{"compound": "trigonal zinc oxide (ZnO)", "space_group": "P3m1", "method": "r2SCAN", "vibrational entropy (50 K) [J/(mol K)]": 3.4, "vibrational entropy (100 K) [J/(mol K)]": 12.4, "vibrational entropy (200 K) [J/(mol K)]": 29.6, "vibrational entropy (298 K) [J/(mol K)]": 44.0, "vibrational entropy (600 K) [J/(mol K)]": 74.8, "vibrational entropy (1000 K) [J/(mol K)]": 99.4, "lab value": "ZnO (P63mc): standard entropy 43.64 J/(mol K) (single crystal, 298.15 K, calorimetry)"}
{"compound": "C8H8Br2CoN4", "space_group": "I4122", "method": "r2SCAN+rVV10", "vibrational entropy (50 K) [J/(mol K)]": 41, "vibrational entropy (100 K) [J/(mol K)]": 108, "vibrational entropy (200 K) [J/(mol K)]": 216, "vibrational entropy (298 K) [J/(mol K)]": 304, "vibrational entropy (600 K) [J/(mol K)]": 518, "vibrational entropy (1000 K) [J/(mol K)]": 731}
{"compound": "tetragonal calcium tungsten oxide (CaWO4)", "space_group": "I41/a", "method": "r2SCAN", "vibrational entropy (50 K) [J/(mol K)]": 10.2, "vibrational entropy (100 K) [J/(mol K)]": 34.8, "vibrational entropy (200 K) [J/(mol K)]": 85.2, "vibrational entropy (298 K) [J/(mol K)]": 126.0, "vibrational entropy (600 K) [J/(mol K)]": 214.2, "vibrational entropy (1000 K) [J/(mol K)]": 286.2, "lab value": "standard entropy 126.4 J/(mol K) (298.15 K, evaluated compilation)"}
{"compound": "triclinic BaGeB2S6", "space_group": "P1", "method": "r2SCAN", "vibrational entropy (50 K) [J/(mol K)]": 23, "vibrational entropy (100 K) [J/(mol K)]": 71, "vibrational entropy (200 K) [J/(mol K)]": 163, "vibrational entropy (298 K) [J/(mol K)]": 237, "vibrational entropy (600 K) [J/(mol K)]": 391, "vibrational entropy (1000 K) [J/(mol K)]": 514}
{"compound": "Sr2TeI2", "space_group": "P-3m1", "method": "r2SCAN+rVV10", "vibrational entropy (50 K) [J/(mol K)]": 53.5, "vibrational entropy (100 K) [J/(mol K)]": 118.0, "vibrational entropy (200 K) [J/(mol K)]": 198.0, "vibrational entropy (298 K) [J/(mol K)]": 246.5, "vibrational entropy (600 K) [J/(mol K)]": 333.0, "vibrational entropy (1000 K) [J/(mol K)]": 396.5}
{"compound": "tetragonal titanium platinum aluminum antimonide (Ti2Pt2AlSb)", "space_group": "I-42d", "method": "r2SCAN", "vibrational entropy (50 K) [J/(mol K)]": 15.0, "vibrational entropy (100 K) [J/(mol K)]": 54.6, "vibrational entropy (200 K) [J/(mol K)]": 128.4, "vibrational entropy (298 K) [J/(mol K)]": 181.2, "vibrational entropy (600 K) [J/(mol K)]": 280.8, "vibrational entropy (1000 K) [J/(mol K)]": 356.4}
{"compound": "rhombohedral nickel tin oxide (NiSnO3)", "space_group": "R3c", "method": "r2SCAN+U", "vibrational entropy (50 K) [J/(mol K)]": 3.5, "vibrational entropy (100 K) [J/(mol K)]": 17.5, "vibrational entropy (200 K) [J/(mol K)]": 54.0, "vibrational entropy (298 K) [J/(mol K)]": 88.0, "vibrational entropy (600 K) [J/(mol K)]": 163.0, "vibrational entropy (1000 K) [J/(mol K)]": 223.5}
{"compound": "monoclinic Ca2GeO4", "space_group": "P21/c", "method": "r2SCAN", "vibrational entropy (50 K) [J/(mol K)]": 7.7, "vibrational entropy (100 K) [J/(mol K)]": 34.3, "vibrational entropy (200 K) [J/(mol K)]": 94.5, "vibrational entropy (298 K) [J/(mol K)]": 144.2, "vibrational entropy (600 K) [J/(mol K)]": 249.9, "vibrational entropy (1000 K) [J/(mol K)]": 334.6}
{"compound": "triclinic iron indium tin oxide (Fe2InSnO6)", "space_group": "P1", "method": "r2SCAN+U", "vibrational entropy (50 K) [J/(mol K)]": 10, "vibrational entropy (100 K) [J/(mol K)]": 42, "vibrational entropy (200 K) [J/(mol K)]": 122, "vibrational entropy (298 K) [J/(mol K)]": 192, "vibrational entropy (600 K) [J/(mol K)]": 344, "vibrational entropy (1000 K) [J/(mol K)]": 466}
{"compound": "orthorhombic calcium nickel silicide (CaNiSi2)", "space_group": "Cmcm", "method": "r2SCAN", "vibrational entropy (50 K) [J/(mol K)]": 4.8, "vibrational entropy (100 K) [J/(mol K)]": 24.0, "vibrational entropy (200 K) [J/(mol K)]": 67.6, "vibrational entropy (298 K) [J/(mol K)]": 101.2, "vibrational entropy (600 K) [J/(mol K)]": 166.8, "vibrational entropy (1000 K) [J/(mol K)]": 216.8}
{"compound": "tetragonal cerium iron silicide (CeFe2Si2)", "space_group": "I4/mmm", "method": "r2SCAN", "vibrational entropy (50 K) [J/(mol K)]": 9.0, "vibrational entropy (100 K) [J/(mol K)]": 37.5, "vibrational entropy (200 K) [J/(mol K)]": 94.5, "vibrational entropy (298 K) [J/(mol K)]": 137.0, "vibrational entropy (600 K) [J/(mol K)]": 219.5, "vibrational entropy (1000 K) [J/(mol K)]": 282.0}
{"compound": "orthorhombic lanthanum yttrium vanadium oxide (La3YV4O16)", "space_group": "C222", "method": "r2SCAN", "vibrational entropy (50 K) [J/(mol K)]": 34, "vibrational entropy (100 K) [J/(mol K)]": 132, "vibrational entropy (200 K) [J/(mol K)]": 336, "vibrational entropy (298 K) [J/(mol K)]": 502, "vibrational entropy (600 K) [J/(mol K)]": 854, "vibrational entropy (1000 K) [J/(mol K)]": 1142}